We ran PBEsol+DMFT on 2H-NbS2 [P63/mmc] and found that its electronic heat capacity coefficient γ is 8.010 mJ/(mol K²). In experiments on it, the Sommerfeld coefficient is 18 mJ/(mol K²) (2H, approximate value).
When WRh2Al [P4/mmm] is calculated with PET-OMAD-S (machine-learned potential), the lowest optical phonon at the zone centre (negative if imaginary) is 131.1 cm⁻¹, the mean linear thermal expansion coefficient at 300 K is 8.066 10⁻⁶/K, the mean Grüneisen parameter at 300 K is 2.081, the heat capacity at constant pressure at 300 K is 93.12 J/(mol K) and the entropy at 298.15 K is 118.92 J/(mol K).
When monoclinic Ra$_3$In$_2$Bi$_4$ [C2/m] is calculated with r2SCAN+rVV10, the energy above hull is 0.0 meV/atom, the cohesive energy is 3.02 eV/atom, the states at Fermi level is 0.14 per eV per atom, the unenhanced Sommerfeld coefficient is 2.97 mJ/(mol K²), the density is 7.92 g/cm³ and the formation energy with spin-orbit coupling is -0.745 eV/atom.
When the (010) facet of monoclinic La$_3$Co$_2$Ga$_3$ [C2/m] (6.5 Å film) is calculated with PBEsol+DMFT, the electronic heat capacity coefficient γ is 17.376 mJ/(mol K²).
We ran r²SCAN on orthorhombic Sc$_2$RuPtGa$_4$ [Amm2] and found that its energy above hull is 60 meV/atom, its cohesive energy is 4.67 eV/atom, its states at Fermi level is 0.62 per eV per atom, its unenhanced Sommerfeld coefficient is 11.68 mJ/(mol K²), its density is 8.22 g/cm³ and its formation energy with spin-orbit coupling is -0.746 eV/atom.
When orthorhombic Al$_5$CoPd$_3$Pt [Pmm2] is calculated with PBEsol+DMFT, the electronic heat capacity coefficient γ is 14.73 mJ/(mol K²).
When LaYCuSi3 [Fmmm] is calculated with r²SCAN, the energy above hull is 25 meV/atom, the cohesive energy is 5.11 eV/atom, the states at Fermi level is 0.29 per eV per atom, the unenhanced Sommerfeld coefficient is 4.14 mJ/(mol K²) and the density is 5.17 g/cm³.
We ran r²SCAN on V2Pd8In [C2/m] and found that its energy above hull is 46 meV/atom, its cohesive energy is 4.38 eV/atom, its states at Fermi level is 0.73 per eV per atom, its unenhanced Sommerfeld coefficient is 19.0 mJ/(mol K²) and its density is 10.65 g/cm³.
We ran PBEsol+DMFT on tetragonal V$_3$O [I$\bar{4}$2m] and found that its electronic heat capacity coefficient γ is 8.296 mJ/(mol K²).
We ran r²SCAN on orthorhombic LaYCu$_4$ [Immm] and found that its energy above hull is 11 meV/atom, its cohesive energy is 4.15 eV/atom, its states at Fermi level is 0.54 per eV per atom, its unenhanced Sommerfeld coefficient is 7.56 mJ/(mol K²) and its density is 6.88 g/cm³.
When Sc6Co2Ag [Immm] is calculated with r²SCAN, the energy above hull is 46 meV/atom, the cohesive energy is 4.22 eV/atom, the states at Fermi level is 1.07 per eV per atom, the unenhanced Sommerfeld coefficient is 22.59 mJ/(mol K²) and the density is 4.64 g/cm³.
We ran r²SCAN on hexagonal Hf$_6$CrAs$_2$ [P$\bar{6}$2m] and found that its energy above hull is 89 meV/atom, its cohesive energy is 5.82 eV/atom, its states at Fermi level is 0.54 per eV per atom, its unenhanced Sommerfeld coefficient is 11.52 mJ/(mol K²), its density is 12.28 g/cm³ and its formation energy with spin-orbit coupling is -0.553 eV/atom.
We ran PET-OMAD-S (machine-learned potential) on tetragonal CuAl$_4$ [I4/mmm] and found that its lowest optical phonon at the zone centre (negative if imaginary) is 80.33 cm⁻¹, its mean linear thermal expansion coefficient at 300 K is 14.67 10⁻⁶/K, its mean Grüneisen parameter at 300 K is 1.437, its heat capacity at constant pressure at 300 K is 116.90 J/(mol K) and its entropy at 298.15 K is 144.35 J/(mol K).
We ran r2SCAN, harmonic on 4H-silver (Ag) [P6$_3$/mmc] and found that its vibrational entropy at 298 K by r2SCAN is 43.4 J/(mol K), its highest phonon at Γ without the LO shift by r2SCAN is 164 cm⁻¹, its most imaginary phonon (negative, or 0 if there is none) by r2SCAN is 0 cm⁻¹, its lowest optical phonon at Γ (negative if imaginary) by r2SCAN is 48 cm⁻¹, its mean phonon frequency by r2SCAN is 106 cm⁻¹ and its zero-point energy by r2SCAN is 19.7 meV per atom. When Ag (Fm-3m) is measured, the standard entropy is 42.6 J/(mol K) (298.15 K, evaluated compilation).
We ran PBEsol+DMFT on monoclinic Ti$_2$IClBr$_4$ [Pm] and found that its electronic heat capacity coefficient γ is 40.272 mJ/(mol K²).
When orthorhombic Nb$_3$CN$_2$ [Amm2] is calculated with PBEsol+DMFT, the electronic heat capacity coefficient γ is 3.486 mJ/(mol K²).